Simulation summary

Formula & Space group & System & Method & Remark & Result & experimental value \\
\hline
BaWO$_{4}$-II & - & C on the O site ($\mathrm{C_{O}}$), Wyckoff position 4e at (0.22, 0.73, 0.55) & HSE06 & further charges may be stable & E(2−/0) - E$_{VBM}$ 3.59 eV; E$_{CBM}$ - E(2−/0) 1.54 eV & - \\
KCe$_{2}$CuSe$_{4}$ & Cmcm & - & r2SCAN+rVV10 & - & Bader volume averaged over K sites 21.5 Å3; Bader volume averaged over Ce sites 21.1 Å3; Bader volume averaged over Cu sites 15.3 Å3; Bader volume averaged over Se sites 35.6 Å3 & - \\
Cd$_{2}$Mg$_{3}$ZnS$_{6}$ & Cm & - & PBEsol & - & atomic volume 22.7 Å3/atom & - \\
trigonal Se & P3$_{1}$21 & ε$_{biax}$ = +1.6% in the (11$\bar{2}$0) plane & r2SCAN+rVV10 & - & atomic volume 27.2 Å3/atom & unstrained Se (P3221): volume = 27.10 Å³/atom (diffraction) \\
Nb$_{2}$Ru$_{3}$Al & Cmmm & - & r2SCAN & - & imaginary part of the interband dielectric function at 0.5 eV 42; imaginary part of the interband dielectric function at 0.75 eV 31; imaginary part of the interband dielectric function at 1 eV 27; imaginary part of the interband dielectric function at 1.25 eV 25; imaginary part of the interband dielectric function at 1.5 eV 27; imaginary part of the interband dielectric function at 2 eV 25 & - \\
HgCdSe$_{2}$ & Pmn2$_{1}$ & - & r2SCAN+rVV10 & - & atomic volume 28.7 Å3/atom & - \\
Cu$_{3}$Au(111) on BaF$_{2}$(110) (fluorite structure) & - & - & r2SCAN+rVV10 with HSE06 band edges & - & electron injection barrier 3.54 eV & - \\
CoGaSn$_{2}$Sb$_{3}$ & P1 & - & r2SCAN+rVV10 & - & mass density 6.51 g cm⁻³; ΔE vs. competing phases 70 meV/atom; cohesion energy 3.39 eV per atom; total DOS at the Fermi energy 0.14 per eV per atom & - \\
Ba$_{2}$CuO$_{2}$F$_{2}$ & I4/mmm & - & HSE06 & - & electronic dielectric constant 3.51; index of refraction 1.87; birefringence 0.212; R (below E$_{g}$) 0.092; electronic dipole polarizability 12.2 Å³ per formula unit & - \\
TiNi$_{2}$Zn & Fm$\bar{3}$m & - & r2SCAN & - & E$_{form}$ -0.41 eV per atom & - \\
Cu$_{3}$NiCr$_{8}$S$_{16}$ & R3m & - & r2SCAN & - & modulus of rigidity 36.7 GPa; Young's modulus 97.5 GPa; Poisson ratio (ν) 0.33; mass density 4.12 g cm⁻³; modulus of hydrostatic compression 94.0 GPa; A$_{U}$ 0.16 & - \\
BaCaCdBr$_{6}$ & P$\bar{3}$1c & - & r2SCAN+rVV10 & - & Bader volume averaged over Ba sites 29.0 Å3; Bader volume averaged over Ca sites 13.7 Å3; Bader volume averaged over Cd sites 17.0 Å3; Bader volume averaged over Br sites 41.5 Å3 & - \\